formula	space group	system	theory	remark	result	lab value
hexagonal NiVP	P-62m	-	r²SCAN	-	largest spin moment within a sphere 1.31 μB	-
tetragonal Ga4Fe5Mn	P4/mmm	+1.12% shear strain between [100] and [001]	LDA	-	density of states within about 0.2 eV of the Fermi level 1.219 states/eV per atom; spin polarisation near the Fermi level -16.97 %; largest spin moment on one atom 1.894 μB	-
rhombohedral Mg2SbS	R-3m	-	r²SCAN	-	permittivity at 633 nm (ε1) -1.9; permittivity at 633 nm (ε2) 4.9	-
trigonal Sm2O2Se	P-3m1	-	r²SCAN	-	bulk modulus 114 GPa	-
perovskite ScGdO3	-	-	r²SCAN	-	bulk over shear modulus 2.00; longitudinal sound speed 6.67 km/s; transverse sound speed 3.65 km/s; mean sound speed 4.07 km/s; Debye temperature 522 K; minimum lattice thermal conductivity 1.4 W/(m K)	longitudinal speed of sound = 6.57 km/s (averaged as for a polycrystal, from the elastic constants), transverse speed of sound = 3.55 km/s (averaged as for a polycrystal, from the elastic constants)
hexagonal SnGa5Ba5(10-10) slab	P-6m2	outermost layer a half-occupied layer of Ba, subsurface 2 Ga and, on the other side, outermost layer a half-occupied layer of Ba, subsurface Ga	r²SCAN	-	mean surface energy 0.67 J/m²; mean tensile surface stress averaged over directions 0.3 N/m	-
tetragonal Bi2Ca4Te	I-42d	-	r²SCAN+rVV10 shifted to the HSE06 gap	-	refractive index at 589 nm (across c) 4.39; refractive index at 589 nm (along c) 4.60	-
cubic NiBi12O20(301) slab	I23	outermost layer Bi, subsurface Bi and 3 O	r²SCAN	-	outer atoms move out from slab middle (Bi) -0.22 Å	-
cubic Co4Cu3LaO12	Im-3	-	r²SCAN+U	-	electron effective mass 1.70 m_e	-
Ga2AlTe3	C2/m	-	r²SCAN+rVV10	-	hole mass (at 5° from a) 0.40 m_e; hole mass (along b) 1.3 m_e; hole mass (at 5° from the normal to the ab plane) 4.8 m_e	-
ScMgHf2N	P4/mmm	-	r²SCAN	-	states at the Fermi level per eV per atom of its element (Sc 3d) 0.58; states at the Fermi level per eV per atom of its element (Hf 5d) 0.73; states at the Fermi level per eV per atom of its element (N 2p) 0.057	-
monoclinic Bi4Ba3O	P21/c	-	r²SCAN+rVV10	-	elastic constant (C46) -2.3 GPa	-
orthorhombic IrMn2O4	Imma	Imma order with 62% unlike pairs	HSE06	not the ground state	calculated band gap 0.00 eV	-
tetragonal AlNaS2	I-42d	on the lattice of AgAlS2	r²SCAN	without LO-TO splitting	highest zone-center phonon 470 cm-1	-
cubic Ni16Ti7Sc6	Fm-3m	-	r²SCAN	-	interband ε2 (0.5 eV) 82; interband ε2 (0.75 eV) 70; interband ε2 (1 eV) 51; interband ε2 (1.25 eV) 32; interband ε2 (1.5 eV) 20; interband ε2 (2 eV) 28	-
orthorhombic Ni2GeP	Pnma	-	r²SCAN	-	colour CIELAB (L*) 80; colour CIELAB (a*) 1; colour CIELAB (b*) 7; colour CIELAB (C*) 7	-